- zinc-blende Ge₀.₅Si₀.₅, point defect Hᵢ: r2SCAN with HSE06 band edges zero-phonon line for hole capture in charge state 0 0.75 eV, E_rel (h⁺ capture at q = 0) 0.10 eV, mean phonon energy ħω for hole capture at q = 0 41 meV, Huang–Rhys factor (lower bound) for hole capture in the 0 charge state 2.5, classical activation energy for non-radiative capture of a hole by the defect with charge 0 1.02 eV, free-to-bound emission peak (radiative hole capture, initial q = 0) 0.65 eV
- IrIn3 (Cmcm): hybrid DFT (HSE06) calculated band-gap energy 0.00 eV; vs measured: IrIn3 (P42/mnm): band gap 0 eV (metallic, no gap)
- CaLaAuTe3 (P21/m): r2SCAN+rVV10 calculated smallest valence-to-conduction band separation at the same k-point 0.62 eV, calculated band gap with SOC 0.51 eV
- AuNbNi (P-6m2, no. 187): DFT (r2SCAN) absolute value of the nuclear quadrupole coupling constant of nickel 10.2 MHz, highest zero-field quadrupole resonance frequency of the Ni nuclei 5.08 MHz